First-principles data

r²SCAN+U gives Cu2AlCrO4 (P-3m1) (at 300 K) a lattice thermal conductivity (a) of 48 W/(m K), a lattice thermal conductivity (b) of 48 W/(m K) and a lattice thermal conductivity (c) of 67 W/(m K).
r²SCAN gives orthorhombic BaPdIn₂ (Cmcm, #63) an absorption of a small sphere in water (400 to 700 nm) of 22 μm²/μm³ and an absorption of a small sphere in water (700 to 1350 nm) of 6.9 μm²/μm³.
r²SCAN+rVV10 predicts that orthorhombic C₁₀H₈CdN₆S₂ (Cmce, #64) has a hole density of states mass of 10 m_e, an effective density of valence states at 300 K of 7.9e+20 per cm³ and a distance to the next valence band of 0.00 eV.
r²SCAN predicts that orthorhombic HfAu₂Zn₈ (Immm, #71) has an interband ε2 (3 eV) of 16 and an interband ε2 (5 eV) of 5.0.
r²SCAN+rVV10 gives orthorhombic Cs₃Fe₂S₄ (Pnma, #62) a mean Bader charge (Cs) of 0.80 e, a mean Bader charge (Fe) of 1.07 e and a mean Bader charge (S) of -1.14 e.
r²SCAN gives rhombohedral Sr₃Cu₂In₇ (R-3m, #166) a permittivity at 633 nm (ε1) of -11 and a permittivity at 633 nm (ε2) of 17.
BEEF-vdW gives trirutile nickel tantalate a longitudinal speed of sound of 5.92 km/s, a transverse speed of sound of 3.19 km/s and a Debye temperature of 457 K.
r²SCAN+rVV10 predicts that amorphous B37Si32Ca31 oxide (remark: a learned potential made the glass) has a longitudinal speed of sound of 5.76 km/s and a transverse speed of sound of 3.08 km/s.
HSE06 predicts that orthorhombic LaI₃ (lanthanum iodide) (Cmcm, #63) has a calculated band gap of 2.6 eV. Experiment gives it a band gap of 3.3 eV.
r²SCAN gives rhombohedral Sc₈GeAs₃Se₄ (R-3m, #166) an electrons per atom (filled shells, Sc 3d) of 1.8, a band centre from the Fermi level (filled shells, Sc 3d) of -3.17 eV, an electrons per atom (filled shells, Ge 4s) of 1.4, a band centre from the Fermi level (filled shells, Ge 4s) of -8.90 eV, an electrons per atom (filled shells, Ge 4p) of 3.4 and a band centre from the Fermi level (filled shells, Ge 4p) of -2.28 eV.
GGA-PBEsol gives NaK3TiS4 (P-43m) a volume of 43 Å³ per atom.
r²SCAN+U predicts that tetragonal CuCoInO₄ (P4₁22, #91) has a volume of 11 Å³ per atom.
r²SCAN predicts that trigonal Pd₂ZrO₆ (P-31m, #162) has a highest polar longitudinal frequency of 695 cm-1.
r²SCAN+U predicts that monoclinic CdNiPuO₆ (C2/c, #15) has a mean Bader charge (Cd) of 1.46 e, a mean Bader charge (Ni) of 1.46 e, a mean Bader charge (Pu) of 2.75 e and a mean Bader charge (O) of -0.94 e.
r²SCAN+rVV10 gives the (110) face of monoclinic Ga₂Te₃ (gallium(III) telluride) (Cc, #9) (remark: may be polar) a surface energy of 0.5 J/m².
r²SCAN+rVV10 gives tetragonal CuPtSe₂ (P4₂/mmc, #131) a volume of 21 Å³ per atom.
r²SCAN predicts that orthorhombic BaY₂GeN₄ (Cmcm, #63) (at T = 300 K) has a lattice thermal conductivity within one 100 nm grain (a) of 6.6 W/(m K), a lattice thermal conductivity within one 100 nm grain (b) of 3.6 W/(m K) and a lattice thermal conductivity within one 100 nm grain (c) of 4.0 W/(m K).
r²SCAN predicts that the neutral point defect Vac_S in pyrite cobalt disulfide (S-rich regime) has a unrelaxed formation energy of 1.82 eV and a change of net moment of 0.0 μB.
r²SCAN predicts that orthorhombic BaCaGe (Pnma, #62) has an electronic permittivity of 14.2, an ionic permittivity of 15.4, a refractive index of 3.77, a birefringence of 0.155, a reflectance below the gap of 0.338 and an electronic polarisability of 19.5 Å³ per formula unit.
HSE06 + spin-orbit coupling gives holes in the valence band of monoclinic CuGaTeS (Cc, #9) a highest power factor over relaxation time (with a coefficient of at least 100 microvolt per K, 300 K) of 5.9 ×10¹⁰ W/(m K² s).
r²SCAN+rVV10 predicts that triclinic C₁₂H₁₇NO₄ (P-1, #2) has an energy above hull of 175 meV/atom, a cohesive energy of 4.67 eV/atom and a density of 1.38 g/cm³.
r²SCAN gives monoclinic CaAg₂(SeO₃)₂ (C2/m, #12) a formation energy of -1.2 eV per atom.
r²SCAN gives tetragonal MgGa₂SnN₄ (I-42m, #121) a formation energy of -0.5 eV per atom.
r²SCAN predicts that hexagonal NbMnP (P-62m, #189) has a resistivity times mean free path along worst axis of 28.4 ×10⁻¹⁶ Ω m² and a spin polarisation of current of 9 %.